lithium nitrate (LiNO3) in R-3c, rhombohedral, +1.5% axial strain in the [1-100] direction by SevenNet-0+D3(BJ) (machine-learned potential) → volume per atom 9.7 Å³ per atom
Al2GaP2As in I4mm, tetragonal, +1% (110) biaxial strain by GFN1-xTB (tight binding) → volume per atom 17.7 Å³ per atom
CaMnTiN3 in Pmmn by r²SCAN → volume per atom 11.6 Å³ per atom
SrCaNI in R3m, rhombohedral by r2SCAN+rVV10 → volume per atom 24.4 Å³ per atom
SrCl2·6H2O in P321 by r2SCAN+rVV10 → volume per atom 10.3 Å³ per atom; vs observed: volume 10.78 Å³/atom (diffraction)
Al2SeS2 in R3m by HSE06+D3 → volume per atom 19.7 Å³ per atom
BiGaO3 in Pnma, orthorhombic by r2SCAN+D3(BJ) → volume per atom 11.6 Å³ per atom
Cs2KTiF6 in Immm, orthorhombic by r2SCAN+U → volume per atom 18.9 Å³ per atom; vs observed: Cs2KTiF6 (Fm-3m): volume 18.93 Å³/atom (diffraction)